Calculated properties

We ran r²SCAN+rVV10 on Hf$_{3}$B$_{4}$Bi$_{3}$ in P$\bar{3}$m1, No. 164 and found that its D$_{calc}$ is 11.37 g cm⁻³, its energy above the convex hull of competing phases is 110 meV atom⁻¹, its E$_{coh}$ per atom is 5.90 eV/atom and its density of states at the Fermi energy is 0.36 per eV per atom.

In experiments on InGaO3 (P63/mmc) at ambient pressure, the volume is 11.42 Å³/atom (diffraction). When hexagonal InGaO$_{3}$ (external pressure of 6 GPa) is calculated with DFT (PBEsol), the volume is 11 A^3/atom.

We ran DFT (r2SCAN) on ThSn$_{2}$ in Cmcm, No. 63 and found that its total magnetic moment per atom is 0.0 μB per atom.

When NaIn$_{2}$ in Fd$\bar{3}$m, No. 227 is calculated with DFT (r2SCAN) (remark: without LO-TO splitting), the highest-frequency Γ mode without LO–TO splitting is 187 cm-1.

When Rb$_{2}$Zn$_{3}$O$_{4}$ in C2/c, No. 15 is calculated with r²SCAN+rVV10, the D$_{calc}$ is 5.25 g cm⁻³, the energy above the convex hull of competing phases is -27 meV atom⁻¹ and the E$_{coh}$ per atom is 3.61 eV/atom.

Measurements on LiOH·H2O (C2/m) find a formation enthalpy of -790.5 kJ/mol for LiOH(H2O) (298 K). When LiOH·H$_{2}$O in C2/m, No. 12 is calculated with DFT (r2SCAN), the formation energy is -1.4 eV/atom.

We ran DFT (LDA) on LiPdIn$_{2}$ in Fm$\bar{3}$m, No. 225 and found that its lowest ω$_{opt}$(Γ) (< 0 if imaginary) is 129.8 cm-1.

We ran r²SCAN+rVV10 on NaBiZn$_{2}$Te$_{4}$ in P$\bar{3}$m1, No. 164 and found that its D$_{calc}$ is 5.93 g cm⁻³, its energy above the convex hull of competing phases is 63 meV atom⁻¹ and its E$_{coh}$ per atom is 2.66 eV/atom.